| Formula | Space group | Case | Theory | Remark | Result | experimental value |
|---|---|---|---|---|---|---|
| TlGaSSe | #186 | (0001) in-plane biaxial strain of +3.6% | LDA | - | energy relative to the unstrained cell 16.09 meV/atom; mean in-plane stress, positive in tension 2.818 GPa | - |
| CeY₂PuO₈ | #47 | - | r2SCAN | - | mean electron mass 7.70 m_e | - |
| wurtzite-stannite Ag₂HgSnS₄ | - | - | HSE06+D3 | - | energy of formation -0.3 eV/atom | - |
| Ta₂NbP | #63 | - | r2SCAN | - | mean Bader charge (Ta) 0.51 e; mean Bader charge (Nb) 0.73 e; mean Bader charge (P) -1.75 e | - |
| BaGa₂O₄ | #40 | 300 K | r2SCAN | - | frequency below which heat is carried (50%) 63 cm-1; frequency below which heat is carried (90%) 287 cm-1 | - |
| Y₂GeRuO₈ | #5 | - | r2SCAN | elastically unstable | elastic constant (C44) 59.4 GPa; elastic constant (C55) 66.9 GPa; elastic constant (C66) -3.6 GPa; elastic constant (C15) 19.4 GPa; elastic constant (C25) -1.5 GPa; elastic constant (C35) -13.5 GPa | - |
| hafnon (HfSiO₄) | - | Hf vacancy | r2SCAN | - | transition level above valence band (0/-2) 0.84 eV | - |
| MnFe₃Ir₁₂ | #123 | - | r2SCAN | - | field gradient Vzz (Mn) -1.43 ×10²¹ V/m²; field gradient's asymmetry (Mn) 0.14; quadrupole coupling size (Mn) 11.4 MHz; highest NQR line (Mn) 3.42 MHz | - |
| LaNbS₄ | #15 | - | PBEsol | - | energy of formation -1.4 eV/atom | - |
| FeCoSi | #62 | - | r2SCAN | - | net moment 1.1 μB/atom | - |
| NaO2 | Cmce | - | r2SCAN | - | volume 13 Å³/atom | NaO2 (Pnnm): volume = 13.53 Å³/atom (diffraction) |
| Mg₃ZnO₄ | #8 | Zn-site Ho | HSE06 | further charges may be stable; 4f levels left out | transition level above valence band (+1/0) 4.21 eV; transition level below conduction band (+1/0) 0.11 eV | - |
| Gd₃ONS₂ | #12 | - | HSE06 | - | calculated least direct gap 3.10 eV | - |
| monolayer phosphorene on Tl(0001) | - | - | r²SCAN+rVV10 | - | unrelaxed work of separation 0.539 J/m²; spacing 3.113 Å; work function of the contact 3.629 eV; change of vacuum level on adding the sheet 0.714 eV | - |
| Ba₄Po₃S | #221 | - | r2SCAN | - | lowest optical phonon at the zone centre (negative if imaginary) -42.98 cm⁻¹; mean electronic relative permittivity 5.620; long-wavelength refractive index (mean over directions) 2.371; birefringence (extraordinary less ordinary index) 0.000 | - |
| BiNbO₄ | #36 | - | SevenNet-l3i5 (machine-learned potential) | - | energy of formation -2.0 eV/atom | - |
| Mg₃S₂Se | #160 | - | HSE06 | - | calculated band gap 3.8 eV | - |
| Sr₃ScHf₂As₆ | #12 | - | r²SCAN+rVV10 | - | interband ε2 (3 eV) 5.9; interband ε2 (5 eV) 9.4 | - |
| Sr₂AgGe | #225 | - | r2SCAN | - | wavelength (dip in reflectance) 510 nm; reflectance (dip in reflectance) 46 % | - |
| K2NiF4-type SrLaCoO₄ | #107 | - | r²SCAN+U | - | rms displacement at 298 K (O, c) 0.079 Å; rms displacement at 298 K (O, perpendicular to c) 0.080 Å | - |
| SiOSe | #36 | spin polarisation off | r²SCAN+rVV10 | - | energy of formation -1.7 eV/atom | - |
| a-Si₃₃.₃₃O₆₆.₆₇ (at.%) | - | Si-site Be | HSE06 | this method missed its lab check; a learned potential made the glass; HSE06 spreads holes too much in silica | standard deviation over sites of the vertical level above valence band (charge -1 to 0) 0.09 eV; standard deviation over sites of the vertical level above valence band (charge -1 to -2) 0.24 eV; standard deviation over sites of the vertical level above valence band (charge -2 to -1) 0.06 eV | - |
| La₂Pd | #62 | - | r2SCAN | - | volume 29 Å³/atom | - |
| InIBr₂ | #12 | - | r²SCAN with spin–orbit coupling | - | r2SCAN gap with the coupling 2.28 eV | - |
| Zn2Ge2P2SbAs | P1 | - | HSE06 | - | volume 23 Å³/atom | - |
| Pd5BiSe | P4/mmm | - | r2SCAN | - | resistivity times mean free path along worst axis 16.0 ×10⁻¹⁶ Ω m² | - |
| Hf₂Se₃S₃ | #6 | - | r²SCAN+rVV10 | - | elastic constant (C11) 96.3 GPa; elastic constant (C12) 22.6 GPa; elastic constant (C13) 13.0 GPa; elastic constant (C22) 148 GPa; elastic constant (C23) 16.2 GPa; elastic constant (C33) 47.4 GPa | - |
| Ba₃Au₃Ga₂ | #63 | - | r2SCAN | - | resistivity times mean free path along worst axis 42.5 ×10⁻¹⁶ Ω m² | - |
| Hf₃TiO₈ | #121 | - | PBEsol | - | volume 11 Å³/atom | - |
| SrNi₄As₂ | #166 | - | r2SCAN | - | colour CIELAB (L*) 75; colour CIELAB (a*) 6; colour CIELAB (b*) 5; colour CIELAB (C*) 7 | - |
| CaCo₃CuB | #191 | (0001) biaxial strain, ε_∥ = +1.5%, ε_⊥ = 0 | PBEsol | - | density of states within about 0.4 eV of the Fermi level 1.129 states/eV per atom; spin polarisation near the Fermi level -62.60 %; largest spin moment on one atom 0.898 μB; energy relative to the unstrained cell 4.827 meV/atom; mean in-plane stress, positive in tension 4.070 GPa | - |
| C₈H₁₄N₂O₇ | #2 | - | HSE06 | - | calculated band gap 5.6 eV | - |